DFT results

## YInO2 (space group R3m)
HSE results
calculated E_gap: 1.36 eV

## ordered In0.6Ga0.4P0.4Sb0.6 (space group C2)
GGA-PBEsol results
average volume per atom: 28.2 A^3/atom

## amorphous 68.1Ta2O5-21.8HfO2-10.1GeO2 (mol%)
r²SCAN+rVV10 results
remark: a learned potential made the glass
density (d): 7.566 g/cm3
Young's modulus E: 97.574 GPa
avg. CN of cations: 5.719
average bond length d_avg: 1.976 Å
ΔE_f: -3.028 eV atom⁻¹

## YPdRuO5 (space group Pbam)
r²SCAN results
magnetic moment: 0.00 μB per atom

## AuNi2InSn4 (space group P-3m1)
optB88-vdW results
DOS within ~0.2 eV of E_F: 0.423 states/eV per atom

## Ba3Mg2Cu2P4 (space group P-3m1)
HSE06 + spin-orbit coupling results
intrinsic Seebeck coefficient at 600 K: 207 μV/K
intrinsic Seebeck coefficient at 900 K: 134 μV/K

## CdI2-type ZrTe2
HSE06 + spin-orbit coupling results
intrinsic Seebeck coefficient at 300 K: -16 μV/K
intrinsic Seebeck coefficient at 600 K: -29 μV/K
intrinsic Seebeck coefficient at 900 K: -35 μV/K

## K2NpSbTe4 (space group P2/m)
r²SCAN+rVV10 results
magnetic moment: 0.00 μB per atom

## K2CdO2 (space group Pbcn), K vacancy, in the growth that favours it most
r²SCAN with HSE06 band edges results
remark: further charges may be stable
formation energy at the VBM for charge state 0: 1.30 eV
formation energy at the VBM for charge state -1: 2.34 eV

## V2FeNiIr2Al2 (space group P-4m2)
r²SCAN results
plasma energy ħω_p: 2.65 eV
root-mean-square Fermi velocity: 2.23 ×10⁵ m/s
electrical resistivity times electron MFP: 17.5 ×10⁻¹⁶ Ω m²
smallest intraband plasma frequency: 2.35 eV
maximum plasma frequency: 3.15 eV
electrical resistivity times electron mean free path (ρ·λ) for transport along the best axis: 12.4 ×10⁻¹⁶ Ω m²

## Bi5Ti2O12 (space group C2/m)
r²SCAN results
hull distance: 62 meV atom⁻¹
atomization energy per atom: 4.76 eV atom⁻¹
theoretical density: 8.28 g/cm3
spin-orbit-corrected formation energy per atom: -1.733 eV atom⁻¹

## PbMgI4 (space group C2/m)
r²SCAN shifted to the HSE06 gap + spin-orbit coupling results
calculated absorption onset relative to the band gap: 0.21 eV
direct absorption edge (α = 10 μm⁻¹): 3.01 eV
absorption coefficient at 589 nm from direct transitions: 0.00 per μm
photovoltaic efficiency limit of a 0.5 μm film from direct optical transitions: 7.6 %

## ordered CuIn0.5Al0.5S2 (space group I-4), hole transport
r²SCAN + spin-orbit coupling results
remark: The undoped crystal's own electrons and holes change the coefficient by 10 μV/K or more up to 10¹⁸ per cm³ at 900 K, and the second set's often at heavier doping and lower temperature too. Those values hang on the gap, and on giving electrons and holes the same relaxation time. r2SCAN usually makes a gap too narrow. HSE06 gives these bands a gap of 2.06 eV
thermopower S with 1e+18 carriers/cm³ at 300 K: 650 μV/K
thermopower S with 1e+19 carriers/cm³ at 300 K: 453 μV/K
thermopower S with 1e+20 carriers/cm³ at 300 K: 266 μV/K
thermopower S with 1e+21 carriers/cm³ at 300 K: 111 μV/K

## Ba10Cu5O17 (space group Immm), u: 8.2, double counting: following, bands: r2scan, kelvin: 600
r²SCAN+DMFT at 600 K with U = 8.2 eV results
magnetic-ion PDOS normalized to the total DOS at the poorer DMFT gap edge (0 when the gap is absent or determined by a wide band): 0.00 %

## Sc3MnPb2 (space group P-3m1)
r²SCAN results
remark: doubtful: the cell and its end members may not have kept one structure
energy of mixing ΔE_mix (reference states: Sc2Pb and Mn2Pb, both in space group P63/mmc): -81.29 meV atom⁻¹

## MgS (space group R3m)
r²SCAN results
remark: without LO-TO splitting
highest-frequency Γ mode without LO–TO splitting: 418 cm-1
measured: MgS (Fm-3m): highest zone-centre phonon = 240 cm⁻¹ (infrared spectroscopy)

## NiTi3Sb2(PO4)6 (space group R3)
r²SCAN+U results
dE_g/dP: -13.0 meV/GPa
calculated dE_g/d ln V: 0.54 eV
calculated direct-gap volume deformation potential a_V: 0.47 eV
normalized volume derivative of the magnetic moment, (V/M)(dM/dV): 0.01
bulk modulus B: 41.7 GPa

## KTlCl4 (space group I41/a)
r²SCAN+rVV10 shifted to the HSE06 gap results
direct absorption edge (α = 1 μm⁻¹): 3.67 eV
calculated absorption onset relative to the band gap: 0.02 eV
direct absorption edge (α = 10 μm⁻¹): 4.06 eV
absorption coefficient at 589 nm from direct transitions: 0.00 per μm
photovoltaic efficiency limit of a 0.5 μm film from direct optical transitions: 0.6 %

## In3VF6 (space group Pnnm)
r²SCAN+U results
V-site V_zz: -9.22 ×10²¹ V/m²
electric field gradient asymmetry η at the vanadium nucleus: 0.09
absolute value of eQV_zz/h at the vanadium nucleus: 11.6 MHz
highest nuclear quadrupole resonance frequency of vanadium: 2.48 MHz

## ScZrFe3Ge (space group P63mc), double counting: fixed, bands: pbesol, kelvin: 600
PBEsol+DMFT at 600 K with a fixed double counting results
magnetic-ion PDOS normalized to the total DOS at the poorer DMFT gap edge (0 when the gap is absent or determined by a wide band): 0.00 %

## ZnAc2O4 (space group I4/mmm), biaxially strained by -0.5% in the (001) plane
GGA-PBEsol results
electron band mass: 0.48 m_e

## CoRh7 (space group Fm-3m)
r²SCAN results
elastic shear modulus: 136 GPa
elastic modulus: 350 GPa
negative ratio of transverse to axial strain: 0.28
theoretical density: 12 g/cm3
bulk modulus B: 268 GPa
A_U: 0.83

## AgC3O3N2H3S (space group P21/c)
r²SCAN+D4 results
magnetic moment: 0.00 μB per atom

## Cs3Li2GaMo4O16 (space group I-42d)
r²SCAN shifted to the HSE06 gap results
direct absorption edge (α = 1 μm⁻¹): 5.78 eV
calculated absorption onset relative to the band gap: 0.04 eV
direct absorption edge (α = 10 μm⁻¹): 5.98 eV
absorption coefficient at 589 nm from direct transitions: 0.00 per μm
photovoltaic efficiency limit of a 0.5 μm film from direct optical transitions: 0.0 %

## LiScRhAs (space group F-43m)
r²SCAN50 results
calculated E_gap: 2.87 eV

## cubic HgTe
HSE06+D3 results
calculated E_gap: 0.00 eV
measured: band gap = 0 eV (a semimetal, at an unstated temperature)

## W2MoGe2Si4 (space group Fmm2), +1.5% shear, axes [001] and [100]
BLYP results
DOS within ~0.2 eV of E_F: 0.125 states/eV per atom

## TlAlMo2O8 (space group P-3m1), n-type carriers
HSE06 + spin-orbit coupling results
thermopower S with 1e+18 carriers/cm³ at 300 K: -748 μV/K
thermopower S with 1e+19 carriers/cm³ at 300 K: -551 μV/K
thermopower S with 1e+20 carriers/cm³ at 300 K: -357 μV/K
thermopower S with 1e+21 carriers/cm³ at 300 K: -183 μV/K

## InMo3Te3 (space group P63/m)
r²SCAN+rVV10 results
incompressibility: 42 GPa

## PtZn3 (space group I4/mmm)
vdW-DF-cx results
formation energy per atom: -0.40 eV atom⁻¹

## AgInP2Se6 (space group P-31c), O at the Se position (OSe)
r²SCAN+rVV10 with HSE06 band edges results
charge-state transition level (0/+) referenced to the VBM: 0.08 eV
donor ionization energy (0/+): 1.37 eV

## Ba2NF (space group Fd-3m)
r²SCAN + spin-orbit coupling results
spin-splitting energy ΔE (VB): 0.00 meV
valence-band linear Rashba/Dresselhaus spin-splitting coefficient: 0.00 eV Å
SOC-induced conduction-band spin splitting: 0.00 meV
spin-splitting coefficient α_CB: 0.00 eV Å